compound  space group  case  method  remark  result  expt.
B4 Ba3 H12 O3  Cmc2_1  -  r2SCAN  -  electron effective mass along c 0.68 m_e; conduction-band effective mass along a 0.78 m_e; electron mass parallel to the b-axis 1.0 m_e  -
wurtzite-stannite Cu2CdGeS4  Pmn21  +0.8% uniaxial strain along [001]  HSE06  -  mean atomic volume 20.2 Å3/atom  unstrained Cu2CdGeS4 (Pmn21): volume = 19.85 Å³/atom (diffraction)
Fe1 Ni5 Pd1 Pt1  P4/mmm  -  PBEsol+SOC  -  magnetic moment per atom 0.79 Bohr magnetons per atom  -
K2TlWBr8  P-1  -  HSE06  -  maximum magnitude of the atomic-sphere moment μ(W) 1.20 μ_B; maximum magnitude of the atomic-sphere moment μ(Tl) 0.18 μ_B; maximum magnitude of the atomic-sphere moment μ(Br) 0.15 μ_B  -
Cd1 Mg2 Se3  Cmc2_1  -  r2SCAN  -  εs 7.6  -
P1 Rh1 Ta1  Pnma  -  r2SCAN  -  G-modulus 81.6 GPa; E 222 GPa; Poisson's ratio 0.36; volumetric mass density 12.4 g/cm3; bulk modulus B 258 GPa; universal anisotropy factor AU 0.75  -
SrMnF5  C2/c  -  r²SCAN+U shifted to the HSE06 gap  -  long-wavelength refractive index 1.51; electronic part of the relative permittivity (εel) 2.27; n(589 nm) 1.52; optical birefringence (λ → ∞) 0.060; Δn(589 nm) 0.064; Abbe number 58  -
Al2 Ca5 Sb1  I4/mcm  -  r2SCAN  -  elastic constant C11 61.9 GPa; elastic constant C12 18.2 GPa; elastic constant C13 25.5 GPa; elastic constant C33 37.8 GPa; elastic constant C44 25.8 GPa; elastic constant C66 27.5 GPa  -
MnSe  P63mc  -  r2SCAN  -  phonon free energy Fph(50 K) 27 meV/atom; phonon free energy Fph(100 K) 21 meV/atom; phonon free energy Fph(200 K) -2 meV/atom; phonon free energy Fph(298 K) -36 meV/atom; phonon free energy Fph(600 K) -185 meV/atom; phonon free energy Fph(1000 K) -441 meV/atom  -
vertical PtSSe/PtTe2 heterostructure of monolayers  -  -  HSE06 with r²SCAN's spin-orbit shift  -  calculated band gap Eg of the bottom layer 0.646 eV; calculated band gap Eg of the top layer 2.11 eV  -
C2 Ca11 N10  P4_2/mnm  -  r2SCAN  -  electron Fröhlich coupling constant 1.68; stabilisation energy of the electron polaron 89 meV; polaron effective mass m*p (electron) 0.75 m_e; average longitudinal optical (LO) phonon energy 52 meV  -
Nb3 U1  R-3m  -  r2SCAN  -  magnetic moment per atom 0.12 Bohr magnetons per atom  -
Fe1 K1 Na2 O3  Pnma  -  r²SCAN+U  -  incompressibility 61 GPa  -
β-Ca3N2  -  -  r²SCAN + SOC  The undoped crystal's own electrons and holes change the coefficient by 10 μV/K or more up to 10¹⁸ per cm³ at 900 K, and the second set's often at heavier doping and lower temperature too. Those values hang on the gap, and on giving electrons and holes the same relaxation time. r2SCAN usually makes a gap too narrow. HSE06 gives these bands a gap of 1.72 eV  a-axis electrical conductivity per relaxation time σ/τ of the undoped material at 900 K 0.0082 ×10¹⁸ per Ω m s; undoped electrical conductivity over relaxation time along the c axis at 900 K 0.013 ×10¹⁸ per Ω m s  -
GaAl3P2Sb2  R3m  +2.4% shear strain between [11-20] and [1-100]  GAM  -  lowest optical phonon frequency at Γ (imaginary shown as negative) 49.44 1/cm  -
F-43m TmNiSb(110) on P21/m ZrSe3(001)  -  -  r²SCAN+rVV10  -  work per unit area to separate the interface into two free surfaces 1.12 J/m^2; shortest distance across the interface 2.43 Å; dipole potential step across the interface -1.02 eV  -
Ge1 Hg1 O8 P2  C2/m  -  r2SCAN  -  hole effective mass mh* at 6° to the [101] axis 1.0 m_e; hole mass along the b-axis 1.4 m_e; hole effective mass mh* at 2° to the [10−1] axis 6.1 m_e  -
Ca1 In4 La1  F-43m  -  r2SCAN  -  reflectivity (450 nm) 59 %; reflectivity (550 nm) 55 %; reflectivity (633 nm) 61 %; reflectivity (650 nm) 63 %  -
BaMn2Bi2  I4/mmm  at 2 GPa  r2SCAN  -  mean atomic volume 28.6 Å3/atom  -
monoclinic Cu2SiS3  Cc  electrons  HSE06 + SOC  -  thermoelectric power at 300 K and a carrier density of 1e+18 cm⁻³ -350 μV K⁻¹; thermoelectric power at 300 K and a carrier density of 1e+19 cm⁻³ -174 μV K⁻¹; thermoelectric power at 300 K and a carrier density of 1e+20 cm⁻³ -112 μV K⁻¹; thermoelectric power at 300 K and a carrier density of 1e+21 cm⁻³ -73 μV K⁻¹  -
Al2 Ca4 O11 Si2  C2  lithium on the calcium site (Li_Ca), 2a site, fractional coordinates 0, 0, 0, growth limit where the defect forms most readily  r²SCAN with HSE06 band edges  further charges may be stable  formation energy ΔEf with the Fermi level at the center of the bandgap -0.21 eV  -
Au6InGe2  C2/m  -  r2SCAN  -  small-sphere absorption in water over the 400–700 nm range 12 μm²/μm³; small-sphere absorption in water over the 700–1350 nm range 2.7 μm²/μm³  -
Ba3 O4 Zn1 (10-11)  R-3c  top layer a half layer of BaZnO, then Ba  r2SCAN  -  out-of-plane displacement of outer zinc atoms (positive away from the slab centre) 0.43 Å; out-of-plane displacement of outer oxygen atoms (positive away from the slab centre) -0.06 Å; out-of-plane displacement of outer barium atoms (positive away from the slab centre) 0.03 Å  -
Ge2 Sb2 Se5  P-3m1  mobile holes (h⁺)  r²SCAN + SOC  The undoped crystal's own electrons and holes change the coefficient by 10 μV/K or more up to 10¹⁸ per cm³ at 600 K and up to 10¹⁹ at 900 K, and the second set's often at heavier doping and lower temperature too. Those values hang on the gap, and on giving electrons and holes the same relaxation time. r2SCAN usually makes a gap too narrow. HSE06 gives these bands a gap of 0.38 eV  thermoelectric power at 900 K and a carrier density of 1e+18 cm⁻³ 78 μV K⁻¹; thermoelectric power at 900 K and a carrier density of 1e+19 cm⁻³ 242 μV K⁻¹; thermoelectric power at 900 K and a carrier density of 1e+20 cm⁻³ 259 μV K⁻¹; thermoelectric power at 900 K and a carrier density of 1e+21 cm⁻³ 110 μV K⁻¹  -